Q: What does HISS give for CH3F2NOS (P-1) (ε_biax = +2% in the (100) plane)?
A: The computed E_g (direct) is 7.950 eV.

Q: What does evGW0@r2SCAN give for Ge4SeTe3 (Pm) (at 2 GPa)?
A: The computed E_g (direct) is 0.402 eV.

Q: What does r²SCAN give for Sc3Ga2Al2N7 (R3m) (+2.4% strain along [11-20], no Poisson relaxation)?
A: The computed E_g (direct) is 1.727 eV.

Task: estimate the r²SCAN result for BeZn2HgTe4 (P-42m).
Answer: computed E_g (direct) 1.225 eV

Task: estimate the M06-SX result for Sr3PbSn2O9 (P-3m1) (constrained to the Ba3PbSn2O9 lattice).
Answer: computed E_g (direct) 2.287 eV

Q: What does HSE give for MgCd2ZnO4 (P3m1)?
A: The computed E_g (direct) is 1.516 eV.

Task: estimate the r2SCAN0 result for Ga2Al3P5 (Cm).
Answer: computed E_g (direct) 3.728 eV and median energy of optical excitations 6.478 eV

Task: estimate the RS-DDH result for SrBaO4 (C2) (constrained to the SrCaO4 lattice).
Answer: computed E_g (direct) 5.641 eV

Task: estimate the HISS result for BaAg2TiF8 (P2/m) (P = 8 GPa).
Answer: computed E_g (direct) 4.263 eV

Q: What does DD-r2SCANH give for Mg4ZnO5 (I4/mmm) (P = 12 GPa)?
A: The computed E_g (direct) is 7.747 eV.

Task: estimate the HISS result for Sn3NO4F3 (R3) (P = 2.5 GPa).
Answer: computed E_g (direct) 2.976 eV

Q: What does evGW0@r2SCAN give for CdZnTe2 (R3m)?
A: The computed E_g (direct) is 1.938 eV.

Task: estimate the optB88-vdW result for HfGeO4 (I41/a).
Answer: computed E_g (direct) 4.441 eV

Task: estimate the HSE result for Be3N2 (P63/mmc) (+3% biaxial strain in the (0001) plane, other dimensions held).
Answer: computed E_g (direct) 5.911 eV, hole effective mass m_h* harmonically averaged over directions 0.730 m0, strain-induced change in total energy 21.93 meV per atom and mean biaxial stress (tension positive) 16.50 GPa
Measurements on Be3N2 (Ia-3) find a band gap of 3.8 eV (film, ellipsometry).

Q: What does HSE06+D3 give for SeS (P1) (P = 1.5 GPa)?
A: The computed E_g (direct) is 2.728 eV.

Q: What does HSE give for ZrSi3C4 (P-4m2)?
A: The computed E_g (direct) is 1.773 eV.

Task: estimate the HSE12 result for KZn4P3 (R-3m).
Answer: computed E_g (direct) 1.662 eV

Q: What does HSE12 give for Zn2Ga2O5 (R3m) (constrained to the Cd2Ga2O5 lattice)?
A: The computed E_g (direct) is 2.810 eV.

Q: What does HSE06+D3(BJ) give for MgSc2Se4 (R-3m)?
A: The computed E_g (direct) is 2.757 eV.
In the lab, MgSc2Se4 (Fd-3m) shows an optical gap of 2.3 eV (a weak edge, below a stronger one near 2.8 eV, at 295 K, from a Tauc plot of absorption, on a powder).

Q: What does PBEsol+D3(BJ) give for NaZnAsO4 (I-4) (uniaxial strain ε = +2% along [100])?
A: The computed E_g (direct) is 3.242 eV.

Q: What does GGA-PBEsol give for Sr2AuAs (Fm-3m) (on the lattice of Ca2AuAs)?
A: The computed E_g (direct) is 0.681 eV.

Q: What does evGW0@r2SCAN give for Hg2TeS (P1)?
A: The computed E_g (direct) is 1.446 eV.

Q: What does HSE give for LaYO4 (P1) ((010) plane strained biaxially by +4.5%, remaining dimensions unchanged)?
A: The computed E_g (direct) is 4.570 eV, the strain-induced change in total energy is 38.25 meV per atom and the mean biaxial stress (tension positive) is 8.524 GPa.

Q: What does DD-PBE0 give for BN (P-6m2) (uniaxial strain ε = +1% along [0001])?
A: The computed E_g (direct) is 6.710 eV.
In experiments on BN (hexagonal (layered), P63/mmc), the smallest direct gap is 6.42 eV (film, 300 K, photocurrent excitation spectroscopy).

Q: What does HSE give for Ba2Y2O5 (C2/m)?
A: The computed E_g (direct) is 4.549 eV and the median energy of optical excitations is 10.13 eV.

Task: estimate the SCAN result for GaAlAs2 (C2/m).
Answer: computed E_g (direct) 0.703 eV

Task: estimate the HSE06+D3(BJ) result for Sn2SiSe6 (R-3) (constrained to the Sn2GeSe6 lattice).
Answer: computed E_g (direct) 1.317 eV

Task: estimate the HSE result for RbLi2F3 (I4/mmm).
Answer: computed E_g (direct) 9.663 eV

Q: What does HISS give for InGa2BAs4 (R3m) (ε_biax = -2.4% in the (0001) plane) (remark: doubtful)?
A: The computed E_g (direct) is 0.527 eV.

Q: What does M06-SX give for InGa3PSb2As (Pmm2)?
A: The computed E_g (direct) is 0.557 eV.

Task: estimate the SCAN result for YSc4InN6 (P-3m1).
Answer: computed E_g (direct) 1.616 eV

Task: estimate the vdW-DF-cx result for HfPtS4 (C2/m).
Answer: computed E_g (direct) 0.655 eV